* Tl2HgNpBr8 (P2/m): r2SCAN+rVV10 magnetic polarization J 0.080 T
* ScMnCu4In2 (P4/mmm): r2SCAN magnetic polarization J 0.38 T, spin polarization P at the Fermi energy -19 %
* Li4FeO(PO4)2 (C2/m): r2SCAN+U magnetic polarization J 0.28 T, spin polarization P at the Fermi energy 100 %
* CaNbF6 (C2): r2SCAN magnetic polarization J 0.094 T
* TiFeNiRh (Pmmm): r2SCAN magnetic polarization J 0.62 T, spin polarization P at the Fermi energy -79 %
* VMnRu4Si2 (R-3m): r2SCAN magnetic polarization J 0.44 T, spin polarization P at the Fermi energy 68 %
* Zr4FeCo3 (I4/mmm): r2SCAN magnetic polarization J 0.29 T, spin polarization P at the Fermi energy 58 %
* RbCu2CrS4 (Ama2): r2SCAN magnetic polarization J 0.064 T, spin polarization P at the Fermi energy 100 %
* Mg6Ni5Cu (Cmmm): r2SCAN magnetic polarization J 0.084 T, spin polarization P at the Fermi energy -2 %
* perovskite gadolinium nickelate (Pnma): r2SCAN+U magnetic polarization J 1.72 T; vs experimental value: saturation moment per atom = 1.5 μB (powder, in a saturating field, 2 K, magnetization to 14 T)
* AuPu(PO4)2 (C2/m): r2SCAN magnetic polarization J 0.17 T, spin polarization P at the Fermi energy 100 %
* AcFeSbO6 (P-31c): r2SCAN+U magnetic polarization J 0.37 T
* Eu4LuSn3S12 (Pmc2_1): r2SCAN magnetic polarization J 0.35 T, spin polarization P at the Fermi energy 42 %
* Sc6AlSn2 (P-62m): r2SCAN magnetic polarization J 0.28 T, spin polarization P at the Fermi energy 90 %
* CuCoF4 (Cmmm): r2SCAN+U magnetic polarization J 0.34 T
* Sr8IrAg2 (C2/m): r2SCAN+rVV10 magnetic polarization J 0.016 T, spin polarization P at the Fermi energy -3 %